First-principles data

According to r2SCAN+U, Cr₂TiO₅ [Cc, #9] has a calculated band gap of 2.39 eV.
According to PBE, Sc₂PtLi [Fm3̄m, #225] (lattice fixed to that of Sc₂PtGa) has a calculated band gap of 0.00 eV.
At the PBE+D3 level, Ge2SiC [P-4m2] (-2% uniaxial strain along [001]) shows a calculated band gap of 0.00 eV.
At the r2SCAN+U+rVV10 level, KAg₈Mn₄Cl₂₄ [C2/m, #12] shows a calculated band gap of 0.00 eV.
When Ga2AlN3 (alloy, P63mc) is measured, the band gap is 4.09 eV (film, photoluminescence peak). At the PBE0@PBE level, Ga₂AlN₃ [P3m1, #156] (+2% biaxial strain parallel to (0001)) shows a calculated band gap of 4.01 eV.
According to HSE06, Pb₂Sn₂S₃I₂ [P3̄m1, #164] has a calculated band gap of 1.03 eV.
Experimentally, Al0.5In0.5N (alloy, wurtzite, P63mc) has an optical gap of 2.56 eV (film, sputtered on sapphire, degenerate n-type 10^20-10^21 cm-3, Burstein-Moss shifted). At the HSE06 level, InAlN₂ [R3̄m, #166] (lattice fixed to that of ScAlN₂) shows a calculated band gap of 3.73 eV.
When LuH2 (Fm-3m) at ambient pressure is measured, the band gap is 0 eV (a metal, no gap). According to PBE, cubic lutetium dihydride (at 8 gigapascals) has a calculated band gap of 0.00 eV.
According to HSE06, LiMnSb [R3̄m, #166] has a calculated band gap of 0.96 eV.
At the HSE06 level, Cu₃In₃SiSe₈ [P4̄, #81] shows a calculated band gap of 1.43 eV.
At the PBE0@PBE level, B₂PSb [R3m, #160] (uniaxially strained by +1.5% along [0001]) shows a calculated band gap of 1.48 eV.
Experiment gives Al2O3 (R-3c) a band gap of 8.7 eV (hR10, ceramic, >99% purity). At the r2SCAN+D3(BJ) level, α-aluminum oxide shows a calculated band gap of 7.24 eV.
Measurements on BaS (NaCl type, Fm-3m) at ambient pressure find a band gap of 3.81 eV (single crystal, 2 K, indirect, X conduction band to Γ valence band). According to PBEsol, rocksalt barium sulfide (at 6 gigapascals) has a calculated band gap of 1.81 eV.
According to r²SCAN, TlRhF₄ [C2/c, #15] has a calculated band gap of 1.16 eV.
According to GW (G₀W₀@r2SCAN), SrZrO3 [Pnma] has a calculated band gap of 5.90 eV.
According to PBEsol, ZnF₃ [I4/mcm, #140] has a calculated band gap of 0.00 eV.